Compound; Symmetry; Case; Method; Result; experimental value
rock-salt scandium monosulfide; Fm-3m; uniaxial [110] strain of +2.25%; r2SCAN; cell volume per atom 17.8 Å^3/atom; unstrained ScS (Fm-3m): volume = 17.23 Å³/atom (diffraction)
TiAuGa; F-43m; -; r2SCAN; calculated band-gap energy 0.74 eV; -
rhombohedral MoBO3; R-3c; -; r2SCAN+U; "transport spin polarization for the optimal current direction 0.0 %; maximum altermagnetic splitting ΔE_max 0.00 eV; mean altermagnetic band splitting 0.000 eV; energy gain of the most stable altermagnetic configuration over the lowest non-altermagnetic one -3.8 meV per magnetic atom"; -
cubic CaGdAu2 intermetallic; Fm-3m; -; r2SCAN; formation energy from the elements -0.83 eV/atom; -